Calculated properties

Formula; Space group; Case; Method; Remark; Result; measured
LaCuAuGe2; I-4m2, No. 119; -; MVS; -; density of states within about 0.2 eV of the Fermi level 0.251 states/eV per atom; -
SrAuAl2; Cmcm, No. 63; -; r²SCAN; -; "electrons per atom (filled shells, Au 5d) 9.6; band centre from the Fermi level (filled shells, Au 5d) -5.82 eV; electrons per atom (filled shells, Al 3p) 2.6; band centre from the Fermi level (filled shells, Al 3p) -2.81 eV"; -
Sr3WO6; R-3, No. 148; -; r2SCAN with HSE06 band edges; only lower bounds; "p type limit above valence band 1.12 eV; n type limit below conduction band 0.08 eV"; -
orthorhombic InGaN2 (010) [wurtzite (10-10)] covered by rock-salt LiF (100), fit 2; -; -; r2SCAN+rVV10; -; "work of separation 0.817 J/m²; shortest distance across 2.01 Å; interface dipole -1.09 eV"; -
CeMnO(AsO4); C2/c; -; r2SCAN+U; -; "electron density of states mass 0.35 m_e; effective density of conduction states at 300 K 5.2e+18 per cm³; distance to the next conduction band of its spin 1.67 eV; distance to the conduction bottom of the other spin 0.31 eV; hole density of states mass 21 m_e; effective density of valence states at 300 K 2.4e+21 per cm³"; -
Li6MnS4; P42/nmc, No. 137; -; r²SCAN; -; "energy above hull 11 meV/atom; cohesive energy 3.66 eV/atom; density 2.01 g/cm³"; -
K2LiGaF6; Fm-3m, No. 225; -; GGA-PBEsol; -; volume 12.5 Å³/atom; -
K2NaTlI4; P2/m, No. 10; Se_{I} center (next to 3 K, 2 Na and 1 Tl), substitution level 1/16; GGA-PBEsol; -; "net spin moment of the cell 1 μB; largest spin moment on one atom 0.309 μB"; -
LiAg2Br3; Cc, No. 9; -; r2SCAN+rVV10; -; distance to the next valence band 0.03 eV; -
alpha-IrSn4; -; -; r²SCAN; -; "density 9.49 g/cm³; energy above competing phases 13 meV/atom; cohesive energy 4.20 eV/atom; states at Fermi level 0.25 per eV per atom"; -
In6As5N; P31m; +0.5% biaxial strain in the (10-10) plane; r2SCAN+D4; -; volume 25.7 Å³/atom; -
stannite Ag2ZnSnS4 (110) covered by pyrite-type PdAs2 (100), fit 2; -; -; r2SCAN+rVV10; -; "shortest distance across 2.30 Å; interface dipole -0.00527 eV"; -
BeC2; P42/mnm, No. 136; -; DFT-LDA; -; highest zone-centre vibration of the computed cell 1976 cm⁻¹; -
HgAl2Te4; P-42m, No. 111; -; HSE; -; bulk modulus 33 GPa; -
BaCu4As2; Cmmm, No. 65; at 20 GPa; GGA-PBEsol; without LO-TO splitting; highest zone-center phonon 313 cm-1; -
Sr2Pd2Bi3; Cmcm; -; r2SCAN+rVV10; -; "mean Bader charge (Sr) 1.36 e; mean Bader charge (Pd) -0.56 e; mean Bader charge (Bi) -0.54 e"; -
orthorhombic InGaN2 (100) [wurtzite (11-20)] covered by tetragonal Zn3P2 (001); -; -; r2SCAN+rVV10 with HSE06 band edges; -; "valence offset (film less substrate) 0.95 eV; conduction offset (film less substrate) 0.53 eV"; -
Ag3P11; Cm, No. 8; -; r²SCAN; -; volume 20.5 Å³/atom; volume = 20.31 Å³/atom (diffraction)
Au6AlP3; P-1, No. 2; -; r2SCAN+rVV10; -; calculated band gap 0.00 eV; -
bixbyite-type Yb2S3; -; -; r2SCAN+rVV10; -; "sizes of spin moments (with spin-orbit coupling, Yb) 0.67 μB; net spin moment (with spin-orbit coupling) 0.89 μB per formula unit"; -
Cs2SrFeO6; Fm-3m, No. 225; -; GGA-PBEsol; "not the ground state; doubtful"; bulk modulus 65 GPa; -
Rb2PbF4; Pbam, No. 55; -; r²SCAN; -; "field gradient Vzz (Rb) -3.58 ×10²¹ V/m²; field gradient's asymmetry (Rb) 0.88; quadrupole coupling size (Rb) 11.5 MHz; highest NQR line (Rb) 6.47 MHz; field gradient Vzz (Pb) 16.6 ×10²¹ V/m²; field gradient's asymmetry (Pb) 0.61"; -
TlGeIBr2; Cm, No. 8; -; r2SCAN+rVV10 shifted to the HSE06 gap; -; "calculated onset above band gap 0.05 eV; onset of direct absorption at 10 per μm 2.13 eV; direct absorption at 589 nm 9.7 per μm; efficiency of an ideal solar cell 0.5 μm thick by direct absorption 30.2 %"; -
K4NaAlP2; Ibam, No. 72; -; r²SCAN; -; formation energy -0.48 eV/atom; -